1. MoP2 (space group Cmc21), electrons: HSE06+SOC maximum PF/τ at 300 K 0.79 ×10¹⁰ W/(m K² s), maximum PF/τ at 600 K 2.3 ×10¹⁰ W/(m K² s), maximum PF/τ at 900 K 4.4 ×10¹⁰ W/(m K² s)
2. TlAlF4 (space group C2/c), at 300 K: r2SCAN phonon frequency at 50% of cumulative κ_lat (grain size 100 nm) 315 cm-1, phonon frequency at 90% of cumulative κ_lat (grain size 100 nm) 505 cm-1
3. strontium indate (SrIn2O4) (space group Fd-3m): r2SCAN static dielectric constant 10 [observed: SrIn2O4 (Pnma): static permittivity 11.2 (polycrystal, infrared reflectivity)]
4. tetragonal Nb5Ge3, 300 K: r2SCAN 50% thermal conductivity accumulation frequency 91 cm-1, 90% thermal conductivity accumulation frequency 193 cm-1
5. InGaP2 (112) (P-4m2) [zincblende (110)]/SrTe (100) (Fm-3m) stack: r2SCAN+rVV10 with HSE06 band edges barrier height for holes going from the film to the substrate -0.01 eV, barrier height for electrons going from the substrate to the film -0.42 eV
6. ordered Mg2Sn0.5Ge0.5 (space group R-3m): r2SCAN+SOC (remark: The undoped crystal's own electrons and holes change the coefficient by 10 μV/K or more up to 10¹⁹ per cm³ at 300 K, up to 10¹⁹ at 600 K and up to 10²⁰ at 900 K, and the second set's often at heavier doping and lower temperature too. Those values, of which some even have their sign reversed, hang on the gap, and on giving electrons and holes the same relaxation time. r2SCAN usually makes a gap too narrow. HSE06 gives these bands a gap of 0.13 eV) Seebeck coefficient along a at zero doping and T = 300 K -23 uV/K, Seebeck coefficient along a at zero doping and T = 600 K -41 uV/K, Seebeck coefficient along a at zero doping and T = 900 K -54 uV/K, intrinsic Seebeck coefficient along the c axis at 300 K -183 uV/K, intrinsic Seebeck coefficient along the c axis at 600 K -138 uV/K, intrinsic Seebeck coefficient along the c axis at 900 K -131 uV/K
7. 1T-platinum diselenide (space group P-3m1): r2SCAN+rVV10 Pugh's ductility index (B/G) 1.50, longitudinal speed of sound 3.05 km s⁻¹, transverse acoustic velocity 1.81 km s⁻¹, mean sound speed 2.00 km s⁻¹, TD 216 K, minimum lattice thermal conductivity 0.49 W/m-K
8. Sr3Pt8Au (space group R3m): r2SCAN 11 component of the elastic stiffness tensor in Voigt notation 222 GPa, 12 component of the elastic stiffness tensor in Voigt notation 105 GPa, 13 component of the elastic stiffness tensor in Voigt notation 93.9 GPa, 33 component of the elastic stiffness tensor in Voigt notation 240 GPa, 44 component of the elastic stiffness tensor in Voigt notation 47.8 GPa, 14 component of the elastic stiffness tensor in Voigt notation -5.5 GPa